DFT (r2SCAN) predicts that Zr₃Pd₂Pt (P2₁/m) has an imaginary dielectric function ε_2 (interband only) at 0.5 eV of 74, an imaginary dielectric function ε_2 (interband only) at 0.75 eV of 50, an imaginary dielectric function ε_2 (interband only) at 1 eV of 37, an imaginary dielectric function ε_2 (interband only) at 1.25 eV of 32, an imaginary dielectric function ε_2 (interband only) at 1.5 eV of 27 and an imaginary dielectric function ε_2 (interband only) at 2 eV of 19.
DFT (r2SCAN) gives Ba₃Ga₃Si₂NbO₁₄ (P321) an a of 8.537 Å and a lattice constant c of 5.200 Å. As measured, it has a = 8.511, c = 5.194 Å (single crystal, 296 K, single-crystal X-ray diffraction).
DFT (r2SCAN) gives MgPd₂Al₃ (P6/mmm) a bare plasma frequency ω_pl of 4.15 eV, a Fermi-surface rms average of v_F of 6.37 ×10⁵ m/s, an electrical resistivity times electron MFP of 20.3 ×10⁻¹⁶ Ω m², a lowest free-carrier plasma energy of 3.29 eV, a largest intraband plasma frequency of 5.48 eV and a product of resistivity and electron mean free path along the most favourable axis of 13.4 ×10⁻¹⁶ Ω m².
DFT (r2SCAN) predicts that Ca2HfZrN4 (P2/m) has a shortest Hf–N bond length of 2.24 Å, a shortest Zr–N bond length of 2.25 Å and a shortest Ca–N bond length of 2.48 Å.